Simulation summary

Within HSE06+D3, KPbNbTcO₆ (F-43m) is found to have a crystallographic density Dx of 7.19 g/cm^3.

Measurements on Li3N (P6/mmm) find a band gap of 2.2 eV (300 K). Within hybrid DFT (HSE06), Li3N (Pm-3m) is found to have a theoretical Eg of 1.71 eV.

Within DFT (r2SCAN), TlLuF₆ (R-3) is found to have a crystallographic density Dx of 6.04 g/cm^3, an E_hull (compound itself excluded from the hull) of 67 meV atom⁻¹ and an energy of cohesion of 4.59 eV atom⁻¹.

When GaP (F-43m) is measured, the density is 4130 kg/m³ (cubic -43m) and the cohesive energy is 3.61 eV per atom (with the zero-point energy taken out). zinc-blende gallium phosphide was studied in DFT (r2SCAN), where its crystallographic density Dx equals 4.13 g/cm^3, its E_hull (compound itself excluded from the hull) equals -459 meV atom⁻¹ and its energy of cohesion equals 3.64 eV atom⁻¹.

ZrNbC₂ (P-3m1) was studied in MACE-MPA-0 (machine-learned potential), where its lowest zone-center optical phonon frequency (negative if imaginary) equals -85.13 cm⁻¹.

Within PET-OMAD-S (machine-learned potential), β1-NiZn (P4/mmm) is found to have a bulk modulus of 161 GPa.

RhBO₃ (R-3c) was studied in r2SCAN, with polar phonons by Feynman's polaron, where its large-polaron mass m_pol (electrons) equals 1.852 m_0.

La₂Se₂S (P-3m1) was studied in DFT (PBEsol) (remark: doubtful: it relaxed to a cell whose proportions differ from the given one's by over 8%; without LO-TO splitting), where its highest Γ-point phonon frequency equals 183 cm⁻¹.